{"compound": "Zn7PtBa2", "space_group": "P-4m2, #115", "method": "r2SCAN", "electrons per atom (filled shells, Ba 5p)": 6.0, "band centre from the Fermi level (filled shells, Ba 5p) [eV]": -13.53, "electrons per atom (filled shells, Pt 5d)": 9.5, "band centre from the Fermi level (filled shells, Pt 5d) [eV]": -2.91, "electrons per atom (filled shells, Zn 3d)": 10, "band centre from the Fermi level (filled shells, Zn 3d) [eV]": -7.37}
{"compound": "tetragonal TaO2 (100)/tetragonal Mo5Si3 (110) interface", "method": "r²SCAN+rVV10", "work of separation [J/m²]": 2.03, "shortest distance across [Å]": 1.93, "contact potential [eV]": 0.0305}
{"compound": "RuBaSi", "space_group": "P4/nmm, #129", "system": "99Ru nuclear gamma resonance (NGR) spectrum", "method": "r2SCAN", "isomer shift against Ru metal (Ru) [mm/s]": -0.34, "quadrupole coupling (Ru) [mm/s]": 0.76, "field gradient Vzz (Ru) [×10²¹ V/m²]": 9.84, "field gradient's asymmetry (Ru)": 0.00}
{"compound": "Fe substituting for Ga or In at the In0.5Ga0.5As/InP(001) interface", "system": "1.43 x 10^14 cm^-2", "method": "r2SCAN", "segregation energy (from the interior of InP) [eV]": -0.04, "segregation energy (from the interior of In0.5Ga0.5As) [eV]": -0.05, "partition energy (inside In0.5Ga0.5As less inside InP) [eV]": 0.01, "shift of the band offsets (In0.5Ga0.5As less InP) [eV]": -0.03}
{"compound": "Al2Mg2Te2S3", "space_group": "P-3m1, #164", "method": "r²SCAN and r²SCAN+rVV10", "highest polar longitudinal frequency [cm-1]": 570}
{"compound": "V4HfS8", "space_group": "P63/mmc, #194", "method": "r2SCAN", "rms displacement at 298 K (Hf, c) [Å]": 0.061, "rms displacement at 298 K (Hf, perpendicular to c) [Å]": 0.081, "rms displacement at 298 K (V, c) [Å]": 0.069, "rms displacement at 298 K (V, perpendicular to c) [Å]": 0.067, "rms displacement at 298 K (S, c) [Å]": 0.076, "rms displacement at 298 K (S, perpendicular to c) [Å]": 0.076}
{"compound": "FeMnB2", "space_group": "Pmc21, #26", "method": "r2SCAN", "net moment [μB/atom]": 1.09, "measured": "FeMnB2 (alloy, Pnma): saturation moment per atom = 0.6816 μB (magnetometry)"}
{"compound": "BaSnTeO6", "space_group": "P312", "method": "r2SCAN", "remark": "signs depend on the cell's orientation", "second-harmonic coefficient (d22) [pm/V]": 0.36}
{"compound": "Sc2Te2.25S0.75", "space_group": "Fddd", "system": "random alloy", "method": "r²SCAN+rVV10", "volume [Å³/atom]": 27.4}
{"compound": "KCs2SbBr6", "space_group": "Fm-3m, #225", "system": "(211) surface plane", "method": "r²SCAN+rVV10", "remark": "perhaps lowered by a distortion", "surface energy [J/m2]": 0.21}
{"compound": "Sc3Si5 contact on Si (100), with Ga segregation", "method": "r²SCAN with HSE06 band edges", "remark": "this method failed its lab check", "electron barrier [eV]": 0.07, "hole barrier [eV]": 1.05}
{"compound": "MgB2C2", "space_group": "Pnnm", "method": "r2SCAN", "bulk modulus [GPa]": 147}
{"compound": "Ba2YTaO6", "space_group": "Fm-3m", "system": "Y vacancy, in the growth that favours it most", "method": "r²SCAN with HSE06 band edges", "remark": "The perfect crystal gains by a distortion that a defect or a carrier set off in another calculation, so it is probably unstable at 0 K, and these numbers are for the undistorted form", "formation energy with Fermi level in mid gap [eV]": 0.29}
{"compound": "ordered In0.5Ga0.25Al0.25P", "space_group": "P3m1, #156", "method": "M06-SX", "theoretical band gap [eV]": 1.70, "measured": "In0.5Ga0.25Al0.25P (alloy, F-43m): band gap = 2.25 eV (disordered alloy, at direct-indirect crossover composition)"}
{"compound": "LaAg2GaS4", "space_group": "I-4", "method": "HSE06", "lowest optical phonon at the zone centre (negative if imaginary) [cm⁻¹]": 32.98}
{"compound": "Ca2Pt4GaSi3", "space_group": "P-4m2", "method": "r2SCAN", "reflectance (450 nm) [%]": 50, "reflectance (550 nm) [%]": 61, "reflectance (633 nm) [%]": 65, "reflectance (650 nm) [%]": 66}
{"compound": "FeSbSe", "space_group": "P21/c, #14", "method": "r²SCAN+rVV10", "shear modulus [GPa]": 97, "Young's modulus [GPa]": 230}
{"compound": "Cd5OS4", "space_group": "I-4m2, #119", "system": "mobile holes (h⁺)", "method": "r²SCAN with spin–orbit coupling", "remark": "The undoped crystal's own electrons and holes change the coefficient by 10 μV/K or more up to 10¹⁸ per cm³ at 900 K, and the second set's often at heavier doping and lower temperature too. Those values hang on the gap, and on giving electrons and holes the same relaxation time. r2SCAN usually makes a gap too narrow", "Seebeck coefficient at 600 K (doping 1e+18 per cm³) [μV/K]": 715, "Seebeck coefficient at 600 K (doping 1e+19 per cm³) [μV/K]": 516, "Seebeck coefficient at 600 K (doping 1e+20 per cm³) [μV/K]": 319, "Seebeck coefficient at 600 K (doping 1e+21 per cm³) [μV/K]": 135}
{"compound": "SrMgAg4In2", "space_group": "R-3m", "method": "r2SCAN", "plasma frequency [eV]": 5.82, "rms Fermi velocity [×10⁵ m/s]": 9.20, "resistivity times mean free path [×10⁻¹⁶ Ω m²]": 14.0, "lowest plasma frequency [eV]": 4.49, "highest plasma frequency [eV]": 6.38, "resistivity times mean free path along best axis [×10⁻¹⁶ Ω m²]": 12.0}
{"compound": "Y2ScNa3O6", "space_group": "C2/m", "method": "PBEsol", "shear modulus (Hill average) [GPa]": 60.14, "Young's modulus (Hill average) [GPa]": 148.8, "Poisson's ratio (Hill average)": 0.237, "longitudinal speed of sound in a polycrystal [km/s]": 6.497, "transverse speed of sound in a polycrystal [km/s]": 3.813}
{"compound": "Sn4Pd5Ba2", "space_group": "Fmmm, #69", "system": "119Sn nuclear gamma resonance (NGR) spectrum", "method": "r2SCAN", "isomer shift against CaSnO3 or SnO2 (Sn) [mm/s]": 1.90, "quadrupole splitting (Sn) [mm/s]": 1.03, "field gradient Vzz (Sn) [×10²¹ V/m²]": -11.5, "field gradient's asymmetry (Sn)": 0.71}
{"compound": "Zn6P3N", "space_group": "P42/nmc", "method": "r2SCAN", "energy of formation [eV/atom]": -0.18}
{"compound": "InAl2N3", "space_group": "P61", "system": "O on N's site", "method": "the study of a defect in HSE06 (with r²SCAN's lattice and size correction)", "O's donor level below the conduction-band bottom, by HSE06 [eV]": 0.06, "defect's acceptor level by HSE06, above the valence-band top [eV]": 3.17, "defect's deepest level by HSE06, from the nearer band edge [eV]": 0.06}
{"compound": "Ba2LuCmO6", "space_group": "Fm-3m, #225", "method": "r2SCAN", "volume [Å³/atom]": 16.1}